First-principles data

r2SCAN meta-GGA gives tetragonal Au$_4$Ga$_3$Sr$_2$Y in No. 115 an elastic constant (C11) of 106 GPa, an elastic constant (C12) of 39.9 GPa, an elastic constant (C13) of 62.3 GPa, an elastic constant (C33) of 101 GPa, an elastic constant (C44) of 18.5 GPa and an elastic constant (C66) of 25.8 GPa. r2SCAN meta-GGA predicts that Ba2Nb5O9 in P4/mmm has a volume of 13.4 Å³ per atom. When it is measured, the volume is 13.29 Å³/atom (diffraction).